Simulation summary

[PBEsol] A15 V3Sn [Pm-3n]: lowest optical phonon at the zone centre (negative if imaginary) = 92.23 cm⁻¹
[PBEsol] Hf1 N2 Nb1 [P-6m2]: lowest optical phonon at the zone centre (negative if imaginary) = 141.3 cm⁻¹, resistivity from phonons at 300 K (in the basal plane) = 32.91 μΩ cm, resistivity from phonons at 300 K (along c) = 15.49 μΩ cm, electron-phonon coupling constant λ = 0.442, electrons' mean free path at 300 K = 6.093 nm
[PBEsol] Mo3 N4 Ru1 [P-6m2]: lowest optical phonon at the zone centre (negative if imaginary) = -194.4 cm⁻¹
[PBEsol] cubic SrF2: lowest optical phonon at the zone centre (negative if imaginary) = 216.5 cm⁻¹, mean lattice thermal conductivity at 300 K = 8.571 W/(m K), mean lattice thermal conductivity at 300 K with a single isotope of each element = 8.583 W/(m K) [expt.: thermal conductivity = 9.9 W/(m K) (295 K)]
[PBE] Li1 Pd1 [P-6m2]: lowest optical phonon at the zone centre (negative if imaginary) = 188.2 cm⁻¹
[PBEsol] halite (NaCl), ε_biax = +1.5% in the (001) plane, all other strains zero (remark: doubtful): lowest optical phonon at the zone centre (negative if imaginary) = 150.2 cm⁻¹
[PBEsol] cubic antiperovskite MgCNi3, +2% biaxial strain parallel to (001): lowest optical phonon at the zone centre (negative if imaginary) = 123.4 cm⁻¹
[r2SCAN] Ba1 Hg1 O2 [R-3m]: lowest optical phonon at the zone centre (negative if imaginary) = 75.61 cm⁻¹
[PBEsol] hexagonal diamond Si, at 8 gigapascals: lowest optical phonon at the zone centre (negative if imaginary) = 68.08 cm⁻¹
[LDA] Cu3SbTe4 [P-43m]: lowest optical phonon at the zone centre (negative if imaginary) = 47.31 cm⁻¹
[PBE] Al1 Cu1 O6 Ti2 [R3], -3% [1-100] uniaxial strain, lateral dimensions fixed: lowest optical phonon at the zone centre (negative if imaginary) = 86.87 cm⁻¹
[r2SCAN] half-Heusler HfPtGe [F-43m]: lowest optical phonon at the zone centre (negative if imaginary) = 172.3 cm⁻¹